DFT results

According to r2SCAN+rVV10, Ba3 Pd2 Sb4 (space group C2/m) has a shear modulus G of 23.8 GPa, a Young's modulus (Y) of 61.8 GPa, a Poisson's ratio ν of 0.30, a crystallographic density Dx of 6.57 g/cm3, a bulk modulus of 47.7 GPa and an A^U of 0.35. According to r2SCAN, Ta5Ni4As4 (space group I4/m) has a shear modulus G of 89.4 GPa, a Young's modulus (Y) of 235 GPa, a Poisson's ratio ν of 0.32, a crystallographic density Dx of 12.8 g/cm3, a bulk modulus of 212 GPa and an A^U of 0.10. According to r2SCAN, Al2 Co3 O8 (space group R-3m) has a shear modulus G of 95 GPa and a Young's modulus (Y) of 248 GPa. According to r2SCAN+U, Cr1 Mn1 O6 Te1 (space group C2/c) has a shear modulus G of 69.7 GPa, a Young's modulus (Y) of 181 GPa, a Poisson's ratio ν of 0.30, a crystallographic density Dx of 5.69 g/cm3, a bulk modulus of 142 GPa and an A^U of 0.99. According to r2SCAN, In1 Ni4 (space group I4/m) has a shear modulus G of 60.4 GPa, a Young's modulus (Y) of 162 GPa, a Poisson's ratio ν of 0.34, a crystallographic density Dx of 9.47 g/cm3, a bulk modulus of 170 GPa and an A^U of 1.3. At the r2SCAN level, Ga1 Pd1 Tb1 (space group Pnma) shows a shear modulus G of 25.3 GPa, a Young's modulus (Y) of 70.3 GPa, a Poisson's ratio ν of 0.39, a crystallographic density Dx of 9.47 g/cm3, a bulk modulus of 102 GPa and an A^U of 1.6. At the r2SCAN level, Gd1 La15 O24 (space group C2) shows a shear modulus G of 43.2 GPa, a Young's modulus (Y) of 116 GPa, a Poisson's ratio ν of 0.34, a crystallographic density Dx of 5.97 g/cm3, a bulk modulus of 120 GPa and an A^U of 0.17. According to r2SCAN, Ga5 La2 Rh3 (space group Ibam) has a shear modulus G of 45 GPa and a Young's modulus (Y) of 120 GPa. According to r2SCAN, C1 Hf1 N1 Ta1 (space group R3m) has a shear modulus G of 186 GPa, a Young's modulus (Y) of 461 GPa, a Poisson's ratio ν of 0.24, a crystallographic density Dx of 14 g/cm3, a bulk modulus of 298 GPa and an A^U of 0.21. According to r2SCAN, Ir1 Mo5 Nb6 (space group Immm) has a shear modulus G of 98.7 GPa, a Young's modulus (Y) of 259 GPa, a Poisson's ratio ν of 0.31, a crystallographic density Dx of 10.3 g/cm3, a bulk modulus of 234 GPa and an A^U of 0.40. At the r2SCAN level, Al1 Ca1 Mg4 Pd1 (space group Cmcm) shows a shear modulus G of 20.3 GPa and a Young's modulus (Y) of 53.7 GPa. At the r2SCAN level, Ba4 Ir2 O10 Ru1 (space group Cmc2_1) shows a shear modulus G of 45.6 GPa, a Young's modulus (Y) of 120 GPa, a Poisson's ratio ν of 0.32, a crystallographic density Dx of 7.83 g/cm3, a bulk modulus of 108 GPa and an A^U of 0.09. At the r2SCAN level, RaIr2O6 (space group P-31m) shows a shear modulus G of 33 GPa and a Young's modulus (Y) of 90 GPa. At the r2SCAN+rVV10 level, α-trimagnesium dibismuthide (space group P-3m1) shows a shear modulus G of 18.4 GPa, a Young's modulus (Y) of 48.2 GPa, a Poisson's ratio ν of 0.31, a crystallographic density Dx of 5.91 g/cm3, a bulk modulus of 42.3 GPa and an A^U of 0.79. Measurements on it find a shear modulus of 13.4 GPa (resonant ultrasound spectroscopy), a Young's modulus of 36 GPa (by resonant ultrasound spectroscopy), a density of 5.945 g/cm³ (298 K) and a bulk modulus of 38.4 GPa (resonant ultrasound spectroscopy). According to r2SCAN, Sc4MgCuGa2 (space group R-3m) has a shear modulus G of 47.5 GPa, a Young's modulus (Y) of 119 GPa, a Poisson's ratio ν of 0.25, a crystallographic density Dx of 4.45 g/cm3, a bulk modulus of 79.5 GPa and an A^U of 0.82. According to r2SCAN, Fe2 Ni3 (space group I4/mmm) has a shear modulus G of 89 GPa and a Young's modulus (Y) of 232 GPa.